Computed values

C4H4O2 [P21], at 1.5 GPa
functional: r²SCAN+D3(BJ)
theoretical min. direct gap: 3.777 eV

Ca2Pd4AuSn3 [P-4m2]
functional: DFT (r2SCAN)
stiffness coefficient c11: 82.3 GPa
stiffness coefficient c12: 78.5 GPa
stiffness coefficient c13: 94.6 GPa
stiffness coefficient c33: 129 GPa
stiffness coefficient c44: 22.3 GPa
stiffness coefficient c66: 19.3 GPa

Co2MnTe6 [C2/m]
functional: r²SCAN+rVV10
J_s: 0.15 T
degree of spin polarisation at the Fermi energy: 9 %

Er7FeI12 [R-3]
functional: r²SCAN+rVV10 shifted to the HSE06 gap
remark: 4f levels left out
theoretical optical absorption onset relative to E_g: 0.07 eV
threshold energy for direct absorption of 10 per micrometer: 2.21 eV
absorption coefficient at 589 nm from direct transitions: 4.8 per μm
ideal PCE at 0.5 μm absorber thickness (direct transitions only): 14.0 %

dimorphite (As4S3)
functional: r²SCAN+rVV10
cell volume per atom: 26.1 Å³/atom
measured: volume 26.28 Å³/atom (diffraction)

LaNi2Ge [Cmcm], (001) plane strained biaxially by +1.6%, remaining dimensions unchanged
functional: DFT (r2SCAN)
average nearest-neighbor distance: 2.576 Å
minimum first-shell distance around Ge: 2.384 Å
maximum first-shell Ge–neighbour separation r_max: 2.507 Å

TlNbOF4 [C2], (100) surface, 4.6 Å film
functional: HLE16
E_vac − E_CBM: 6.19 eV

Mo2GaC [R3m]
functional: DFT-PBEsol
c13: 165.0 GPa
c33: 353.3 GPa
c44: 145.2 GPa
ħω_p (directional average): 5.099 eV
intraband plasma frequency ω_p (E ∥ ab): 5.783 eV
Drude plasma energy ħω_p along the c axis: 3.333 eV

PrSc3S6 [P21/m]
functional: DFT (r2SCAN)
remark: 4f levels left out
ΔE_hull: 26 meV/atom
ρ: 3.70 g/cm3

CsTlBa2Br6 [R3]
functional: LAK
average electron effective mass: 1.02 m0

Y2NiPt [Amm2]
functional: DFT (r2SCAN)
yttrium 4d density of states at the Fermi energy per eV per yttrium atom: 0.85
nickel 3d density of states at the Fermi energy per eV per nickel atom: 0.37
platinum 5d density of states at the Fermi energy per eV per platinum atom: 0.14

film of P4/mmm TiAl (110) on Fm-3m Li2S (111)
functional: r²SCAN+rVV10
minimum distance across the interface d_min: 2.65 Å
interfacial dipole: 1.78 eV

Ag2SnSe3(0 1 0) [Fdd2], slab thickness = 19.2 Å
functional: MS0
E_vac − E_CBM: 5.01 eV

HfSnTe4 [Cmc21], neutral Vac_Hf center, vs. pure elements, 36 atoms/cell
functional: HSE06+D3(BJ)
remark: doubtful: it includes the strain energy of another functional's geometry
defect formation energy: 5.20 eV

Rb2Pu2Br7 [Cmmm]
functional: r²SCAN+U
n(Rb 4p) per atom summed over filled states: 6.0
centroid of the occupied Rb 4p PDOS (E_F = 0): -12.47 eV
n(Pu 6d) per atom summed over filled states: 1.5
n(Pu 5f) per atom summed over filled states: 5.6
centroid of the occupied Pu 5f PDOS (E_F = 0): -1.39 eV
n(Br 4p) per atom summed over filled states: 5.5

AgHg2GaTe4(0 0 1) [I-42m]
functional: r²SCAN+rVV10
specific surface energy: 0.25 J/m^2

InGa4BP6 [P3m1]
functional: DFT-PBEsol
bulk elastic modulus: 87 GPa

BaRh2GaAs [I4mm]
functional: DFT (r2SCAN)
volume-normalized absorption cross section of a small nanosphere in water (400–700 nm): 18 μm²/μm³
volume-normalized absorption cross section of a small nanosphere in water (700–1350 nm): 5.5 μm²/μm³

SmCr4Al8 [I4/mmm]
functional: DFT (r2SCAN)
density of states at the Fermi level: 0.27 per eV per atom

Ca6Sn2O [Fm-3m]
functional: derived from HSE06 and from an estimate of the branch point (r²SCAN)
shifted charge neutrality level (CNL) relative to the CBM: -0.447 eV

Sr2CuP2 [C2/m]
functional: DFT (r2SCAN)
volume-normalized absorption cross section of a small nanosphere in water (400–700 nm): 9.7 μm²/μm³
volume-normalized absorption cross section of a small nanosphere in water (700–1350 nm): 1.6 μm²/μm³

C2/m TaSb2(20-1) on P63/mmc BN(0001)
functional: r²SCAN+rVV10
remark: this method failed a lab check: work of separation
work of interfacial separation: 0.339 J/m^2

wurtzite AlN
functional: r²SCAN+D4
theoretical minimum direct band gap: 4.95 eV
measured: band gap 6.2 eV (wurtzite, 300 K, direct)

BaMg4Zn(1 0 0) [Pmma], outermost layer a half-occupied layer of Mg, subsurface Mg and BaMgZn
functional: DFT (r2SCAN)
work function Φ: 3.23 eV